RbNaHgCl4 (space group P21/m) by r²SCAN+rVV10 → calculated direct band gap 3.21 eV, calculated band gap including spin-orbit coupling 3.17 eV
Eu2PBr (space group R-3m, no. 166) by HSE → calculated direct band gap 0.77 eV
C12H30Cl2N2NiO6 (space group P-1) by HSE → calculated direct band gap 5.98 eV
Mg3AsI3 (space group P-3m1, no. 164) by HSE → calculated direct band gap 3.04 eV
lithium strontium plutonium selenide LiSrPuSe3 (space group P2_1/m, no. 11) by HSE → calculated direct band gap 1.66 eV
strontium bismuth oxide SrBi5O9 (space group P1, no. 1) by HSE → calculated direct band gap 1.61 eV
C20H12Cl2N2 (space group P-1, no. 2) by HSE → calculated direct band gap 3.38 eV, calculated band gap including spin-orbit coupling 3.27 eV
cesium silver chloride CsAg3Cl6 (space group P1, no. 1) by HSE → calculated direct band gap 0.33 eV, calculated band gap including spin-orbit coupling 0.11 eV, calculated E_g^dir (with SOC) 0.31 eV
SrBiFeTiO6 (space group Pc, no. 7) by HSE → calculated direct band gap 3.67 eV
Li2NiF4 (space group Imma) by HSE → calculated direct band gap 6.43 eV
potassium bismuth zinc chloride KBiZn2Cl8 (space group R-3, no. 148) by HSE → calculated direct band gap 4.65 eV, calculated band gap including spin-orbit coupling 3.43 eV, calculated E_g^dir (with SOC) 3.48 eV
KAgThS3 (space group Cmcm) by HSE → calculated direct band gap 3.40 eV, calculated band gap including spin-orbit coupling 3.33 eV, calculated E_g^dir (with SOC) 3.39 eV
rubidium samarium dysprosium sulfide Rb3SmDy2S6 (space group C2/m, no. 12) by r²SCAN+rVV10 (remark: 4f levels left out) → calculated direct band gap 2.93 eV
C16H20Fe4MoN4O20 (space group I-42m, no. 121) by r²SCAN+rVV10 → calculated direct band gap 0.15 eV
Cs2AmO2Cl4 (space group C2/m, no. 12) by HSE → calculated direct band gap 2.25 eV
defect chalcopyrite HgIn2Te4, geometry: r2SCAN-rVV10 by G₀W₀@HSE06 → calculated direct band gap 1.57 eV [experiment: band gap = 0.86 eV (defect chalcopyrite, 298 K, structure assignment uncertain)]
(NO)(SO3Cl) (space group P2_1/c, no. 14) by HSE → calculated direct band gap 3.38 eV, calculated band gap including spin-orbit coupling 3.38 eV
CdI2-type CoI2, at the r2SCAN+U+rVV10 geometry by r²SCANh → calculated direct band gap 2.32 eV
Be2TeSe (space group P-4m2, no. 115) by HSEsol → calculated direct band gap 2.47 eV, theoretical density 4.84 g/cm^3, E_hull (compound itself excluded from the hull) 40 meV atom⁻¹
strontium magnesium manganese nitride SrMg2MnN4 (space group Pmn2_1, no. 31) by HSE → calculated direct band gap 1.42 eV
Rb2SiAs2 (space group Ibam, no. 72) by HSE → calculated direct band gap 2.18 eV, calculated band gap including spin-orbit coupling 1.71 eV
Mn6Sb2S9 (space group P-31m, no. 162) by HSE → calculated direct band gap 2.30 eV
rubidium zirconium oxide Rb2ZrO3 (space group Cmcm, no. 63) by r²SCAN → calculated direct band gap 4.29 eV
lanthanum scandium rhodium oxide La2ScRhO6 (space group P2_1/c, no. 14) by GW (G₀W₀@r²SCAN) → calculated direct band gap 3.64 eV, Z_VBM 0.75, Z factor at the conduction band edge 0.77, calculated band gap including spin-orbit coupling 3.53 eV, calculated E_g^dir (with SOC) 3.62 eV
Sn3GeSe4 (space group Pm) by HSE → calculated direct band gap 1.43 eV, calculated band gap including spin-orbit coupling 0.91 eV, calculated E_g^dir (with SOC) 1.37 eV
NaLi3BaB6O12 (space group R-3) by HSE → calculated direct band gap 7.16 eV, calculated band gap including spin-orbit coupling 7.16 eV
Gd2Si2O7 (space group P-1) by HSE → calculated direct band gap 6.50 eV
rutile ZnF2 by HSE → calculated direct band gap 6.10 eV [experiment: band gap = 7.0 eV]
MgGeO3 (space group Pmma, no. 51) by HSE → calculated direct band gap 4.53 eV, calculated band gap including spin-orbit coupling 3.96 eV [experiment: MgGeO3 (Pbca): optical gap = 5.68 eV (polycrystal, 295 K, diffuse reflectance)]
Hf(HPO3)2 (space group P-3, no. 147) by r²SCAN+rVV10 → calculated direct band gap 5.78 eV, calculated band gap including spin-orbit coupling 5.70 eV
C12H8F2N2 (space group P2_1/c, no. 14) by HSE → calculated direct band gap 3.00 eV, calculated band gap including spin-orbit coupling 2.51 eV
C12H5Cl2N5O7 (space group P-1, no. 2) by HSE → calculated direct band gap 3.09 eV, calculated band gap including spin-orbit coupling 3.05 eV